Simulation summary

| crystal | symmetry | system | functional | remark | total (electronic + ionic) dielectric constant | experiment |
|---|---|---|---|---|---|---|
| KFe2Se3 | Cmcm, No. 63 | - | r²SCAN and HSE06 | - | 11.5 | - |
| TiO2-II | Pbcn | +2.4% uniaxial strain along [010] | r2SCAN | - | 62.6 | unstrained TiO2 (rutile, P42/mnm): static permittivity = 100 (ceramic) |
| c-indium oxide | - | -1.2% biaxial strain parallel to (001) | PBEsol | doubtful | 11.1 | - |
| La3SbO7 | Cmcm | - | r2SCAN | - | 30.2 | - |
| ZnPtTeO6 | P42nm | - | r2SCAN | - | 12.1 | - |
| Ba2SrSc2O6 | I4/mmm, No. 139 | - | r2SCAN | - | 17.9 | - |
| Sr2Li2SSeF2 | P4mm | - | r2SCAN | - | 10.0 | - |
| 3R-silver ferrite | - | - | r²SCAN+U and HSE06 | - | 13.5 | - |
| goethite (iron oxyhydroxide) | Pnma, No. 62 | - | r²SCAN+U and HSE06 | - | 13.0 | static permittivity = 11.7 (goethite) |
| TlGaAl3As5 | Imm2, No. 44 | - | r2SCAN | doubtful | 14.1 | - |
| AlSb (aluminum antimonide) | - | - | r²SCANh | - | 11.0 | static permittivity = 12.04 |
| Ca3GeO5 | P-43m, No. 215 | - | r2SCAN | - | 11.5 | - |